Simulation summary

| crystal | symmetry | system | measured | theory | result |
|---|---|---|---|---|---|
| hcp La | P63/mmc | -1.5% biaxial strain in the (10-10) plane | - | r2SCAN | DOS within ~0.2 eV of E_F 1.719 states/eV per atom; direction-averaged Drude plasma frequency 4.981 eV; mean ρ_0 × λ over crystal directions 9.458 10⁻¹⁶ Ω m²; strain energy E_s 2.622 meV atom⁻¹; mean in-plane stress σ_∥ (positive = tensile) -0.788 GPa |
| hcp cadmium metal | - | at 3 GPa | Cd (P63/mmc) at ambient pressure: volume = 21.59 Å³/atom (diffraction) | SevenNet-0 (machine-learned potential) | cell volume per atom 21.5 Å³/atom |
| phosphorus-doped ZnTe containing 5 mol% MgTe, with a dopant concentration of 10^18 cm⁻³, after growth in 10^−1 bar of hydrogen at 500 °C and anion share 0.25 followed by annealing at 450 °C | - | - | - | VASP (PBEsol) | base-10 logarithm of the hole concentration per cm³ 17.84; supersaturation expressed as a chemical potential difference -0.420 eV |
| CuMnF6 | P-1 | - | - | r2SCAN+U | density 4.18 g/cm3; signed distance to the hull of all other phases (positive above) -47 meV atom⁻¹ |
| Hf2TiSi3 | P-3m1 | - | - | PBEsol | resistivity ρ at 300 K 20.5 uOhm cm |
| In3P2As | P-3m1 | Cd_In (next to 3 As and 3 P), 16.7% Cd | - | LAK | DOS within ~0.4 eV of E_F 0.452 states/eV per atom |
| Ti2N2IBr | Pmm2 | - | - | r2SCAN | cell volume per atom 20.3 Å³/atom |
| magnesium germanium nitride (MgGeN2) | R-3m | +1.5% biaxial strain in the (0001) plane | - | PBEsol | CBM effective mass 0.40 mₑ |